Computed values

When γ-lead tetragermanate (+3.6% uniaxial strain along [100]) is calculated with r²SCAN, the volume per atom is 13.0 Å³/atom. Experiment gives unstrained PbGe4O9 (C2) a volume of 12.59 Å³/atom (diffraction).
We ran r²SCAN+rVV10 on CsCuCl2F (Fmmm) and found that its volume per atom is 23.2 Å³/atom.
When Pb4Se2STe (Cmmm) is calculated with r²SCAN, the volume per atom is 30.0 Å³/atom.
We ran r²SCAN on PtIn7GeO8 (F-43m) and found that its volume per atom is 15.7 Å³/atom.
We ran PBEsol on Ti2Nb2MoCo3 (P4mm) (2 + 2 superlattice) and found that its volume per atom is 14.0 Å³/atom.
We ran r²SCAN+rVV10 on Cs3Cu2Cl7 (Ccce) and found that its volume per atom is 28.3 Å³/atom.
When Co2CuSn4 (R-3m) is calculated with SevenNet-0 (machine-learned potential), the volume per atom is 19.0 Å³/atom.
When TiZr2S2Se4 (C2/m) (+2.25% biaxial strain in the (010) plane) is calculated with rVV10, the volume per atom is 24.8 Å³/atom.
We ran r²SCAN on Ba3Fe4O12 (Im-3m) and found that its volume per atom is 12.2 Å³/atom.
When wurtz-stannite Li2CdSiS4 is calculated with r²SCAN, the volume per atom is 20.7 Å³/atom.
We ran r²SCAN+rVV10 on LiFeSn2O6 (R3) (remark: not the ground state) and found that its volume per atom is 11.0 Å³/atom.
When GdPt4In (F-43m) is calculated with r²SCAN, the volume per atom is 18.3 Å³/atom.
We ran r²SCAN on Ta5Mo4Ni (P4/mmm) and found that its volume per atom is 16.2 Å³/atom.
When Y2Zr2N3 (R-3m) is calculated with r²SCAN, the volume per atom is 15.4 Å³/atom.
We ran r²SCAN+rVV10 on NaAsTe2 (C2) and found that its volume per atom is 30.1 Å³/atom.
When SrMgIn3 (I-4m2) is calculated with MACE-MPA-0 (machine-learned potential), the volume per atom is 28.7 Å³/atom.